Crystal & Symmetry & Case & Theory & V/N [Å^3/atom] & measured \\
\hline
cesium beryllium uranium nitride CsBeUN3 & P2_1/m & - & r2SCAN meta-GGA & 17.4 & - \\
Sr-Sc-In compound Sr3Sc2In9 & Immm & - & r2SCAN meta-GGA & 27.6 & - \\
Y8CTe3Se3 & R-3m & - & r2SCAN+rVV10 & 26.9 & - \\
Sr2LuInTe4 & P2/m & - & DFT (PBEsol) & 33.2 & - \\
Ti-Fe-Ni compound Ti3Fe2Ni & P4/mmm & - & HISS & 12.8 & - \\
chalcopyrite MgSiAs2 & I-42d & - & r2SCAN meta-GGA & 23.4 & - \\
HfTi3Bi2 & C2/m & - & r2SCAN meta-GGA & 23.3 & - \\
TaSnS3Te & P3m1 & - & HSE06+D3(BJ) & 21.1 & - \\
Ta2NbRe & Fm-3m & - & rev-vdW-DF2 & 16.9 & - \\
Na2BaCuV2O8 & C2/c & - & r2SCAN+U & 13.3 & volume 13.44 Å³/atom (diffraction) \\
calcium silicon nitride (CaSiN2) & I-42d & - & HSE12 & 11.9 & CaSiN2 (Pbca): volume 12.11 Å³/atom (150 K, diffraction) \\
RaSrGdBiO6 & C2/c & - & r2SCAN meta-GGA & 16.0 & - \\
InAl2NAsP & Pm & superlattice with 1/1 periodicity & PET-MAD-S 1.6 (machine-learned potential) & 19.3 & - \\
Mn-Fe-Rh compound MnFeRh14 & P4/mmm & - & r2SCAN meta-GGA & 13.7 & - \\
lanthanum copper telluride LaCuTe2 & Pnma & - & r2SCAN+rVV10 & 28.6 & - \\
titanium tungsten silicide TiWSi2 & Pmn2_1 & - & DFT (PBEsol) & 14.3 & - \\